Computed values

Calculations on MnInHfS$_3$ (Cmcm) with r²SCAN yield a DOS at E$_F$ of 0.29 per eV per atom.
Calculations on Ti$_4$Co$_5$Al (P4/mmm) with r²SCAN + SOC yield a total spin magnetisation (μ₀M_spin) of 0.35 T.
Calculations on La3Co4Si4Cl (I-4m2) with r²SCAN yield a mean atomic volume of 19.1 Å^3/atom.
Calculations on the interface between NiB and diamond(100) with r²SCAN with HSE06 band edges (remark: this method failed its lab check) yield an n-type Schottky barrier of 4.32 eV and a p-type Schottky barrier of 0.98 eV.
Calculations on La replacing Ba (LaBa) in CaAl2Si2-type BaCd$_2$As$_2$ with r²SCAN+rVV10 with HSE06 band edges yield an E(+1/0) - E$_{VBM}$ of 0.98 eV and an E$_{CBM}$ - E(+1/0) of 0.01 eV.
Calculations on non-crystalline Ge$_{0.35}$Te$_{0.3}$S$_{0.35}$ with r²SCAN+rVV10 (remark: a learned potential made the glass; this method failed its lab check; its conductivities tend to be low) yield a 100 K thermal conductivity by the Allen-Feldman (AF) method of 0.134 W m⁻¹ K⁻¹, a 150 K thermal conductivity by the Allen-Feldman (AF) method of 0.143 W m⁻¹ K⁻¹, a 200 K thermal conductivity by the Allen-Feldman (AF) method of 0.148 W m⁻¹ K⁻¹, a 250 K thermal conductivity by the Allen-Feldman (AF) method of 0.150 W m⁻¹ K⁻¹, a 400 K thermal conductivity by the Allen-Feldman (AF) method of 0.153 W m⁻¹ K⁻¹ and a 500 K thermal conductivity by the Allen-Feldman (AF) method of 0.154 W m⁻¹ K⁻¹.
With r²SCAN+U, we obtain for Mn$_3$Cr$_3$O$_8$ (C2/m) (at 600 K) a phonon thermal conductivity (κ$_{ph}$) of 10 W m⁻¹ K⁻¹, a κ$_L$ (isotopically pure) of 10 W m⁻¹ K⁻¹, a κ$_L$ at 100 nm grain size of 6.7 W m⁻¹ K⁻¹, a lattice heat diffusivity of 2.8 mm²/s, a volumetric heat capacity at constant volume of 3.52 MJ/(m³ K) and a heat-capacity-weighted anharmonic phonon linewidth as a percentage of frequency of 1.9.
With r²SCAN, we obtain for Hf$_2$Sb$_2$S$_7$ (Imm2) (remark: signs depend on the cell's orientation) a frequency-doubling coefficient d$_{33}$ of -27.9 pm/V, a frequency-doubling coefficient d$_{31}$ of 25.6 pm/V and a frequency-doubling coefficient d$_{32}$ of -17.1 pm/V.
Calculations on Fe2P-type CoNiP with r²SCAN yield a stiffness coefficient c$_{11}$ of 373 GPa, a stiffness coefficient c$_{12}$ of 206 GPa, a stiffness coefficient c$_{13}$ of 168 GPa, a stiffness coefficient c$_{33}$ of 315 GPa and a stiffness coefficient c$_{44}$ of 120 GPa.
With r²SCAN, we obtain for WIr$_3$ (Pmmn) an Im ε$_{inter}$ at ħω = 3 eV of 35 and an Im ε$_{inter}$ at ħω = 5 eV of 14.
With r²SCAN, we obtain for gamma-Ge$_3$N$_4$ (Fd$\bar{3}$m) (remark: without LO-TO splitting) a highest optical phonon frequency at Γ of 853 1/cm. Experimentally, it has a highest zone-centre phonon of 856 cm⁻¹ (powder, Raman spectroscopy).
With r²SCAN, we obtain for Ti$_3$Ga$_4$ (I4/mmm) an Im ε$_{inter}$ at ħω = 0.5 eV of 46, an Im ε$_{inter}$ at ħω = 0.75 eV of 25, an Im ε$_{inter}$ at ħω = 1 eV of 24, an Im ε$_{inter}$ at ħω = 1.25 eV of 23, an Im ε$_{inter}$ at ħω = 1.5 eV of 20 and an Im ε$_{inter}$ at ħω = 2 eV of 17.
Calculations on LuCuSe2 (C2/m) with DD-RSH-CAM with spin-orbit coupling yield a calculated band gap of 2.24 eV.
Calculations on mobile holes (h⁺) in ordered CdTe$_{0.5}$S$_{0.5}$ (P$\bar{4}$m2) with HSE06 + SOC yield a (PF/τ)_max (300 K, abs(S) ≥ 100 μV/K) of 3.2 ×10¹⁰ W/(m K² s).
With OFR2, we obtain for MnRu$_3$Al$_2$ (P4/mmm) (remark: not the ground state) a DOS within ~0.2 eV of E$_F$ of 0.559 states/eV per atom, a spin polarisation in the vicinity of the Fermi level of 19.04 % and a largest atomic spin magnetic moment of 2.609 μ_B.
With r²SCAN, we obtain for Sc$_6$GeTe$_3$S$_2$ (C2/m) an electric field gradient (EFG) V$_{zz}$ at germanium nuclei of 0.95 ×10²¹ V/m², a (V$_{xx}$ − V$_{yy}$)/V$_{zz}$ at the Ge site of 0.03, a modulus of the germanium nuclear quadrupole coupling e²Qq/h of 4.51 MHz, a max. NQR freq. (Ge) of 0.751 MHz, an electric field gradient (EFG) V$_{zz}$ at sulfur nuclei of -0.67 ×10²¹ V/m² and a (V$_{xx}$ − V$_{yy}$)/V$_{zz}$ at the S site of 0.12.
Calculations on CsTc$_2$F$_{11}$ (Ibam) with r²SCAN yield a largest sphere-integrated spin magnetisation of 1.05 μ_B and a stabilization energy of the best altermagnetic state over the best competing magnetic state of -20 meV per magnetic atom.
Calculations on the 121Sb Mössbauer parameters of Na$_2$YSbTe$_4$ (P2/m) with r²SCAN+rVV10 yield a Sb Mössbauer shift δ (w.r.t. InSb) of -7.17 mm/s, an electric quadrupole interaction parameter eQV_zz for antimony of -0.93 mm/s, an electric field gradient (EFG) V$_{zz}$ at antimony nuclei of 2.11 ×10²¹ V/m² and a (V$_{xx}$ − V$_{yy}$)/V$_{zz}$ at the Sb site of 0.47.
Calculations on Li$_3$P (Pm$\bar{3}$n) with r²SCAN+rVV10, Reuss's bound at 300 K yield a r2SCAN-calculated K$_{Reuss}$ at room temperature of 40.5 GPa. Experiment gives Li3P (hexagonal Na3As-type, P63/mmc) a bulk modulus of 30 GPa (powder, 300 K, XRD pressure-volume data).
With r²SCAN+U+rVV10, we obtain for CsAg2CrCl8 (P-1) an electric field gradient (EFG) V$_{zz}$ at cesium nuclei of 6.64 ×10²¹ V/m², a (V$_{xx}$ − V$_{yy}$)/V$_{zz}$ at the Cs site of 0.31, a modulus of the cesium nuclear quadrupole coupling e²Qq/h of 0.551 MHz, a max. NQR freq. (Cs) of 0.117 MHz, an electric field gradient (EFG) V$_{zz}$ at silver nuclei of -5.25 ×10²¹ V/m² and a (V$_{xx}$ − V$_{yy}$)/V$_{zz}$ at the Ag site of 0.22.
Calculations on YFe$_3$ (R$\bar{3}$m) with GGA-PBEsol yield a Fe spin moment of 1.95 μ_B. As measured, it has an ordered moment of 1.77 μB (polycrystal, for Fe, 2 K, mean over Fe sites).
With r²SCAN, we obtain for monoclinic Y$_4$Al$_2$O$_9$ a ΔE$_{hull}$ of 20 meV per atom, a cohesive energy of 6.98 eV atom⁻¹ and a mass per unit volume of 4.51 g/cc. Measurements on Y4Al2O9 (P21/c) find a density of 4.497 g/cm³ (ceramic, 99.5% dense, spark plasma sintered at 1800 C, Archimedes).
Calculations on Rh(111) on ZnO(10−10) (wurtzite structure) with r²SCAN+rVV10 (remark: this method failed a lab check: a work of adhesion's change between two substrates) yield a work of separation of 1.86 J/m^2, an adhesion work (no more than twice the surface energy of the metal) of 1.86 J/m^2 and an equilibrium contact angle of 108 degrees.
Calculations on TiMo$_2$Al (Ama2) with r²SCAN yield a DOS within ~0.2 eV of E$_F$ of 0.979 states/eV per atom.